Simulation summary

Crystal & Symmetry & System & expt. & Method & Remark & Result \\
\hline
TiGeO$_4$ & I4$_1$/a & - & - & DFT-r2SCAN & without LO-TO splitting & highest phonon wavenumber at q = 0 (without LO–TO splitting) 811 1/cm \\
1L MoSi$_2$N$_4$ in contact with Cu (100) & - & - & - & r2SCAN+rVV10 with HSE06 band edges & this method failed a lab check: a barrier's change between two contacts, against spectra & barrier height Φ$_{Bn}$ 0.118 eV; barrier height Φ$_{Bp}$ 2.259 eV \\
Cu$_2$BeGeS$_4$ & I$\bar{4}$2m & at 300 kelvin & - & DFT-r2SCAN & - & lattice thermal conductivity along the a axis within a single 100 nm grain 4.6 W/(m·K); lattice thermal conductivity along the b axis within a single 100 nm grain 4.6 W/(m·K); c-axis lattice thermal conductivity of a single 100 nm grain 3.2 W/(m·K) \\
Ge$_2$SiS$_6$ & Ibam & - & - & DFT-HSE06 & - & calculated min. direct gap 2.97 eV; calculated band-gap energy (incl. SOC) 2.73 eV \\
Ba$_2$PdCrO$_6$ & P$\bar{3}$m1 & - & - & DFT-r2SCAN & - & number of electrons in occupied 2p states per O atom 5.0; occupied O 2p band centre relative to the VBM -3.15 eV \\
LaAgAl$_5$ & P4/mmm & - & - & DFT-r2SCAN & - & number of electrons in occupied 5d states per La atom 2.9; band center ε_5d − E$_F$ of occupied La states -2.73 eV; number of electrons in occupied 4f states per La atom 0.2; band center ε_4f − E$_F$ of occupied La states -1.23 eV; number of electrons in occupied 4d states per Ag atom 9.6; band center ε_4d − E$_F$ of occupied Ag states -6.64 eV \\
ST12 germanium & - & (001) plane strained biaxially by +0.5% & unstrained Ge (P43212): volume = 20.45 Å³/atom (diffraction) & GFN1-xTB (tight binding) & - & average volume per atom 22.5 Å^3/atom \\
EuGa$_2$O(BO$_3$)$_2$ & C2 & - & - & DFT-r2SCAN & - & number of electrons in occupied 5d states per Eu atom 0.7; band center ε_5d − E$_F$ of occupied Eu states -7.27 eV; number of electrons in occupied 4f states per Eu atom 7.0; number of electrons in occupied 4s states per Ga atom 0.5; band center ε_4s − E$_F$ of occupied Ga states -10.72 eV \\
fcc Pt (111)/hexagonal CdSe (10$\bar{1}$0) interface & - & - & Pt on CdSe: Schottky barrier for electrons = 0.37 eV (300 K, n-type) & r2SCAN+rVV10 with HSE06 band edges & this method failed a lab check: a barrier's change between two metals on one substrate & barrier height Φ$_{Bn}$ 0.295 eV; barrier height Φ$_{Bp}$ 1.16 eV \\
K2GaInO4 & P2/m & - & - & r2SCAN+D3(BJ)-ATM & - & total (electronic + ionic) dielectric constant 12.0 \\
Ru$_2$Co$_3$Ni & P3m1 & (11$\bar{2}$0) facet, 3.9-Å-thick slab & - & DFT-r2SCAN & - & magnetic moment per atom 1.24 μ_B/atom \\
alpha-quartz silicon dioxide & - & complex formed by C incorporated on the O sublattice and K at an interstitial site & - & PBE0 & C_O–K_i(+2) may not be converged & complex binding energy for C$_{\mathrm{O}}^{•}$ + K$_{\mathrm{i}}^{•}$ -> (C$_{\mathrm{O}}$–K$_{\mathrm{i}}$)$^{••}$ (positive = bound) 0.20 eV \\